Simulation summary

compound; space group; system; observed; functional; remark; result
Bi1 Cl4 Ga1 Te1; I-4, No. 82; -; -; r2SCAN+rVV10; -; V/N 31 Å3/atom
Hf29.5Nb3.3O67.2 glass; -; -; -; r2SCAN+rVV10; "a learned potential made the glass; this method failed its lab check; its conductivities tend to be low"; vibrational thermal conductivity at 600 K in the Allen–Feldman model 1.04 W/(m K)
Ca2(C2O4)Cl2·2H2O; C2/m, No. 12; -; refractive index = 1.725 (at 589 nm, greatest principal value, optical mineralogy); r2SCAN shifted to the HSE06 gap; -; "static refractive index n(0) 1.67; optical dielectric constant 2.79; refractive index n (λ = 589 nm) 1.69; birefringence Δn at long wavelengths 0.169; Δn(589 nm) 0.178; Abbe's number 52"
As6 Sn5; R-3m, No. 166; -; -; r2SCAN; -; ΔE_f 0.0 eV atom⁻¹
Ag2 Hf1 Li1 Na1 S4; P-42m, No. 111; (001) biaxial strain, ε = +1%; -; HSE06; -; calculated min. direct gap 3.671 eV
Ca1 Mg3 O4; Cmmm, No. 65; CB electrons; -; HSE06 + spin-orbit coupling; -; "900 K Seebeck coefficient when doped to 1e+18 carriers per cubic centimeter -504 uV/K; 900 K Seebeck coefficient when doped to 1e+19 carriers per cubic centimeter -308 uV/K; 900 K Seebeck coefficient when doped to 1e+20 carriers per cubic centimeter -132 uV/K"
C40 vanadium disilicide; -; -; -; vdW-DF-cx; -; net spin moment 0.0 μB/atom
Hf2ZrTaN; P4/mmm; -; -; r2SCAN; -; "interband ε_2 at 0.5 eV 24; interband ε_2 at 0.75 eV 25; interband ε_2 at 1 eV 28; interband ε_2 at 1.25 eV 30; interband ε_2 at 1.5 eV 33; interband ε_2 at 2 eV 19"
phospham; P212121, No. 19; CB electrons; -; r2SCAN + spin-orbit coupling; -; "maximum S²σ/τ at room temperature 11 ×10¹⁰ W/(m K² s); maximum S²σ/τ at 600 K 29 ×10¹⁰ W/(m K² s); maximum S²σ/τ at 900 K 48 ×10¹⁰ W/(m K² s)"
Ca2 La1 Pd1; Pnma, No. 62; -; -; r2SCAN; -; density of states at the Fermi energy 0.96 per eV per atom
Ir1 Mg6 Pt1 Sr2; Fm-3m, No. 225; -; -; r2SCAN; -; V_zz at the Pt nucleus 0.00 ×10²¹ V/m²
ZnGeAsP; Cc; holes; -; r2SCAN + spin-orbit coupling; -; "600 K Seebeck coefficient when doped to 1e+18 carriers per cubic centimeter 564 uV/K; 600 K Seebeck coefficient when doped to 1e+19 carriers per cubic centimeter 371 uV/K; 600 K Seebeck coefficient when doped to 1e+20 carriers per cubic centimeter 202 uV/K; 600 K Seebeck coefficient when doped to 1e+21 carriers per cubic centimeter 78 uV/K"
Cr3 O5; C2/c, No. 15; -; -; r2SCAN+U; -; "stiffness matrix element C44 121 GPa; stiffness matrix element C55 121 GPa; stiffness matrix element C66 122 GPa; stiffness matrix element C15 59.1 GPa; stiffness matrix element C25 3.6 GPa; stiffness matrix element C35 -17.3 GPa"
Bi1 O4 Y1; I41/a, No. 88; -; -; r2SCAN; -; V/N 13 Å3/atom
Ca1 K1 O4 P1; P21/c, No. 14; -; -; r2SCAN; without LO-TO splitting; highest optical phonon frequency at Γ 1125 cm-1
tantalum(V) oxide; C2/m, No. 12; -; -; r2SCAN+rVV10; -; "n-type DOS effective mass 0.92 m₀; conduction band effective density of states N_c at room temperature 2.2e+19 cm^-3; energy distance from the lowest conduction band to the next 0.02 eV; valence-band hole effective mass 2.4 m₀; m*_DOS,h 4.7 m₀; effective valence band density of states (300 K) 2.6e+20 cm^-3"
manganese disulfide; P-3m1, No. 164; +3.6% (0001) biaxial strain, out-of-plane dimension fixed; unstrained MnS2 (Pa-3): band gap = 2.0 eV (approximate value quoted from Zhou et al.); HSE06; -; calculated E_g 0.0 eV
(110)-oriented Ga1 Pd2 U1 surface; Pnma, No. 62; PdGa-terminated, with U beneath; -; r2SCAN; -; surface energy per unit area 1.3 J/m^2
Zn4InGaO7; P63/mmc; +1.2% biaxial strain in the (0001) plane; -; PBEsol; -; frequency of the lowest Γ-point optical mode (negative values denote imaginary frequencies) 25.69 cm-1
C1 N3 Ti1 W3; P4mm, No. 99; -; -; PBEsol; -; average DOS within approximately ±0.2 eV of the Fermi level 0.417 states/eV per atom
tetragonal titanium beryllide; -; -; -; r2SCAN; -; "optical absorption per unit volume of a small spherical particle in water between 400 and 700 nm 16 μm²/μm³; optical absorption per unit volume of a small spherical particle in water between 700 and 1350 nm 6.1 μm²/μm³"
C2 Cr2 Mn3; C2/c, No. 15; -; -; r2SCAN; -; "Bader partial charge averaged over Cr sites 0.72 e; Bader partial charge averaged over Mn sites 0.56 e; Bader partial charge averaged over C sites -1.57 e"
C5 Ta2 Ti4; C2/m, No. 12; -; -; PBEsol+DMFT at 600 K with a fixed double counting, paramagnetic; -; "DMFT spectral gap in the paramagnetic state 0.0 eV; m*/m_band (DMFT) 1.08; Sommerfeld constant per formula unit calculated within DMFT 9.1 mJ/(mol K²); maximum root-mean-square z component of the instantaneous local moment in DMFT 1.52 Bohr magnetons; largest long-lived local moment along one axis in paramagnetic DMFT 0.00 Bohr magnetons"
LaYPd2In4; Amm2; -; -; r2SCAN; -; "spectral extent of optical hyperbolicity 0.00 eV; avg. Im ε_inter for λ from 800 to 2500 nm 32"